Calculated properties

* CuSiSbTe [R3m, rhombohedral]: r2SCAN+rVV10 volume 26 Å³/atom
* R-Nb₂O₅, uniaxially strained by +2.4% along [001]: DFT-r2SCAN volume 14 Å³/atom [measured: unstrained Nb2O5 (C2/m): volume = 14.64 Å³/atom (diffraction)]
* CrPd₂Zn [Fmmm, orthorhombic]: DFT-HSE06 volume 15 Å³/atom
* Rh₂CuGa [Fm3̄m, cubic]: TM volume 13 Å³/atom